Computed values

Within r2SCAN+rVV10, Au1 S1 Tl1 (Pmma, #51) is found to have a volume of 25.8 Å³/atom. ErFe2Co3 (P6/mmm) was studied in DFT-r2SCAN, where its crystallographic density D_x equals 9.06 g/cm3, its ΔE vs. competing phases equals 38 meV per atom and its electronic density of states at the Fermi level N(E_F) equals 0.46 per eV per atom. A substitutional Al impurity at the Mg site (Al_Mg) in CaMgSi2O6 (calcium magnesium metasilicate) (C2/c, #15) (under the most favorable growth conditions for the defect) was studied in r2SCAN with HSE06 band edges, where its defect formation enthalpy with the Fermi energy at midgap equals -0.64 eV. Within DFT-r2SCAN, C4 Fe1 Tb2 (Ibam, #72) (remark: may be too low, without LO-TO splitting) is found to have a high-frequency edge of the phonon DOS of 1334 1/cm. Within r2SCAN with spin–orbit coupling, electrons in Sr3(BO3)P (P63/mmc) is found to have a maximum power factor divided by relaxation time at 300 K with a Seebeck coefficient magnitude of at least 100 μV/K of 14 ×10¹⁰ W/(m K² s). Ti4Fe (I4/mmm) was studied in DFT-r2SCAN, where its heat of formation equals -0.03 eV atom⁻¹. Within DFT-PBEsol, Co3 Fe1 Mn1 Ni3 (Cmmm, #65) is found to have a magnetic moment of 1.36 μB per atom. Within DFT-r2SCAN, BaSrLa2Ir (P4/mmm) is found to have a 450 nm reflectance of 50 %, a 550 nm reflectance of 54 %, a 633 nm reflectance of 53 % and a 650 nm reflectance of 53 %. O8 Sr1 V4 (C2/m, #12) was studied in DFT-r2SCAN, where its d_NN(V–O) equals 1.80 angstrom and its d_NN(Sr–O) equals 2.53 angstrom. Within MACE-MPA-0 (machine-learned potential), Cr1 Cu2 (Pnma, #62) (remark: not the ground state) is found to have a lowest zone-center optical phonon frequency (negative if imaginary) of 84.23 1/cm. Sc3MgCo2 (P4/mmm) was studied in DFT-r2SCAN, where its calculated band gap equals 0.00 eV. Within WC, Pd4AuIn (C2/m) (at 12 GPa) is found to have a density of states within about 0.2 eV of the Fermi energy of 0.460 states/eV per atom. Within DFT-r2SCAN, Al2 Ga1 Sr1 Zn1 (Imm2, #44) is found to have an ε′(633 nm) of 6.6 and an imaginary part of the dielectric constant at a wavelength of 633 nm of 27. Within DFT-r2SCAN, PdSnAs2 (C2/m) is found to have a density of states at the Fermi level of 0.29 per eV per atom. Al2 Ga1 N3 (Cc, #9) was studied in DFT-HSE06, where its calculated band gap equals 4.56 eV. Experimentally, Al2 Ga1 N3 (alloy, P63mc) has a band gap of 4.87 eV (film, optical transmittance and reflectance). Within r2SCAN+rVV10, ordered Hg0.2Cd0.8Te (I-4m2, #119) is found to have a bulk modulus K of 43 GPa. PtGeTe (P213) (at 300 K) was studied in DFT-r2SCAN, where its frequency ω at which the normalized cumulative κ_L reaches 50% equals 57 1/cm and its frequency ω at which the normalized cumulative κ_L reaches 90% equals 99 1/cm. Within r2SCAN+rVV10, Cu1 K1 Sc1 Se3 (P21/m, #11) is found to have a centroid of the occupied Se 4p PDOS (E_F = 0) of -2.17 eV. Within DFT-r2SCAN, B4 Ni1 Sm1 (Cmmm, #65) is found to have a heat of formation of -0.50 eV atom⁻¹. Within DFT-r2SCAN, Rh7 Sb6 Tb4 (Im-3m, #229) is found to have a d_NN(Rh–Sb) of 2.70 angstrom and a d_NN(Tb–Rh) of 3.09 angstrom. Within DFT-r2SCAN, Ba2 F2 Fe2 O1 Se2 (I4/mmm, #139) is found to have a zz component of the F electric-field-gradient tensor in its principal axis system of 1.18 ×10²¹ V/m² and a quadrupole asymmetry parameter for fluorine of 0.00. As1 Sc4 Te4 (31-2) (C2/m, #12) (Sc termination above Sc2AsTe4) was studied in r2SCAN+rVV10, where its surface energy γ equals 0.58 J m⁻². Hf1 P1 Pt5 (P4/mmm, #123) was studied in DFT-r2SCAN, where its 5d-projected electron count per Hf site in the occupied bands equals 2.9, its centroid of the occupied Hf 5d PDOS (E_F = 0) equals -4.48 eV, its 5d-projected electron count per Pt site in the occupied bands equals 8.9, its centroid of the occupied Pt 5d PDOS (E_F = 0) equals -4.31 eV, its 3p-projected electron count per P site in the occupied bands equals 3.5 and its centroid of the occupied P 3p PDOS (E_F = 0) equals -6.57 eV. Within DFT-r2SCAN, Ag2 Ca1 Ge2 (P4/nmm, #129) is found to have an Im ε_inter at ħω = 3 eV of 9.5 and an Im ε_inter at ħω = 5 eV of 5.6.